compound & space group & system & theory & remark & result & experiment \\
\hline
Cr7(PO4)6 & P-1 & - & r2SCAN+U & - & distance to the convex hull 9 meV atom⁻¹; crystal density 3.83 g/cc & - \\
SnGa2ZnN4 & Pc & - & r2SCANh & - & total (electronic + ionic) dielectric constant 10.4 & - \\
ZrIn2HgBr6 & R3 & - & r2SCAN+rVV10 & - & electron occupation of the 5d subshell per mercury atom 10; mean energy of the filled mercury 5d states measured from the valence band edge -4.87 eV; electron occupation of the 5s subshell per indium atom 1.9; mean energy of the filled indium 5s states measured from the valence band edge -2.42 eV; electron occupation of the 5p subshell per indium atom 0.9; electron occupation of the 4d subshell per zirconium atom 2.5 & - \\
GaAl3N4 & P-43m & - & DFT (r2SCAN) & - & electronic part of the relative permittivity (εel) 4.53; vibrational part of the static dielectric constant 3.89; optical index n 2.13; birefringence δ 0.000; sub-gap reflectivity R 0.130; αe 11.0 Å³ per formula unit & - \\
ordered Ba1.5Sr0.5MgSi2O7 & Cm & temperature: 300 K & DFT (r2SCAN) & - & median free path ℓ of the phonons that carry heat 36 nm; median group velocity vg of the heat carriers 2.8 km/s; median heat-carrier lifetime 13 ps & - \\
KNi2TiO7As & R-3 & - & r2SCAN+U & - & elastic shear modulus 42 GPa; tensile modulus 109 GPa & - \\
BN & F-43m & Vac_{B}–O_{N} pair & hybrid DFT (HSE06) & v_B(-3) may not be converged & binding energy Eb for O_{N}^{+} + Vac_{B}^{3-} -> (O_{N}-Vac_{B})^{2-} (positive if bound) 4.15 eV & - \\
Sc3CeLi4Se8 & R-3m & - & DFT (r2SCAN) & - & magnetic moment per atom 0.06 μ_B/atom & - \\
LaSiBO5 & P31 & Vac_{Si} center, under the most favorable growth conditions for the defect & r2SCAN with HSE06 band edges & - & ΔHf (EF = E_VBM + Eg/2) 1.64 eV & - \\
Ag2LiGe & Fm-3m & - & DFT (r2SCAN) & - & crystal density 7.607 g/cc; mean nearest-neighbour (NN) spacing 2.756 Å; cell length a 6.365 Å; average nearest-neighbor distance at the 8-coordinate Ag site 2.756 Å & a = 6.326 Å (diffraction) \\
Au2Ag3Mg2 & C2/m & - & DFT (r2SCAN) & - & reflectivity (450 nm) 68 %; reflectivity (550 nm) 81 %; reflectivity (633 nm) 86 %; reflectivity (650 nm) 86 % & - \\
GaP & - & Vac_{P}–Vac_{Ga} pair & hybrid DFT (HSE06) & the host may rearrange around v_Ga–v_P(-4); v_Ga can rearrange into a lower defect; v_P(-3) can rearrange into a lower defect; v_P can rearrange into a lower defect; a lower state of v_P(-3) may be missing & binding energy Eb for EF at the CBM (positive if bound) 0.18 eV & - \\